Computed values

| Compound | Space group | System | expt. | Theory | Remark | Magnetic moment per atom [μ_B/atom] |
|---|---|---|---|---|---|---|
| LaCo2AlO5 | Cmcm | - | - | r²SCAN+U | - | 0.0 |
| Ba6Ni25S27 | Pm-3m | - | - | DFT-r2SCAN | - | 0.0 |
| Ca2WMoO6 | C2/m | - | - | r²SCAN+U | - | 0.2 |
| K2Ca2OsO6 | C2/m | - | - | DFT-r2SCAN | - | 0.0 |
| HfTi4N5 | P6_3/mmc | - | - | DFT-r2SCAN | - | 0.0 |
| Rb2MoF6 | P-3m1 | - | - | DFT-r2SCAN | - | 0.2 |
| Hf2Ni2Rh4B | I4/mmm | - | - | DFT-r2SCAN | - | 0.1 |
| RbCo4Te4 | C2/m | - | - | DFT-r2SCAN | - | 0.0 |
| Ti8O13 | R-3 | - | - | r²SCAN+U | - | 0.0 |
| CrMnAs2 | Pnnm | - | - | DFT-r2SCAN | - | 1.7 |
| NiRh2Ir | I4/mmm | - | - | DFT-r2SCAN | - | 0.0 |
| strontium copper tungstate (Sr2CuWO6) | C2/m | - | - | DFT-HSE06 | - | 0.1 |
| SnIrO4 | Cmmm | - | - | r²SCAN+rVV10 | - | 0.0 |
| CoAu2Sn4 | C2/m | - | - | DFT-r2SCAN | - | 0.1 |
| Zr6Zn2In | Immm | - | - | DFT-r2SCAN | - | 0.0 |
| Sc3C4 | P4/mcc | - | - | DFT-r2SCAN | the magnetic order is undecided | 0.0 |
| Eu3Si2As4 | P2_1/c | - | - | r²SCAN+rVV10 | - | 2.3 |
| spinel cadmium chromium sulfide | - | - | saturation moment per atom = 0.8286 μB (single crystal, 4.5 K, SQUID magnetometry at 1 T) | B3LYP | - | 0.9 |
| BaLaCo4As4 | P4/mmm | - | - | DFT-r2SCAN | - | 0.0 |
| CrIrO4 | P2/c | - | - | r²SCAN+U | - | 0.2 |
| ScMo2C2H | Imm2 | - | - | DFT-r2SCAN | - | 0.0 |
| Fe6CoSi | P4/mmm | (110) in-plane biaxial strain of +1% | - | DFT-r2SCAN | - | 2.1 |
| AlVMoO6 | P42nm | - | - | r²SCAN+U | - | 0.0 |
| Cs2Cd3S6 | C2/c | - | - | r²SCAN+rVV10 | - | 0.0 |
| Y2Nb2C3 | C2/m | - | - | DFT-r2SCAN | - | 0.0 |
| Ru2TaSn | I4/mmm | - | - | DFT-r2SCAN | - | 0.0 |
| Heusler Co2MnSi | Fm-3m | - | saturation moment per atom = 1.275 μB (L2_1 full Heusler) | revPBE | - | 1.2 |
| Cs4Pa3O10 | I4/mmm | - | - | DFT-r2SCAN | - | 0.0 |
| Sr8Ni7H24 | Pm-3m | - | - | DFT-PBEsol | - | 0.0 |
| Y7ThB16 | P6/mmm | - | - | DFT (LDA) | - | 0.0 |
| MnFe4Pt3Pd4 | Pmmm | - | - | WC | not the ground state | 1.5 |
| Fe6SiC2F6 | P-31m | using the Ti6SiC2F6 cell parameters | - | DFT (LDA) | - | 1.1 |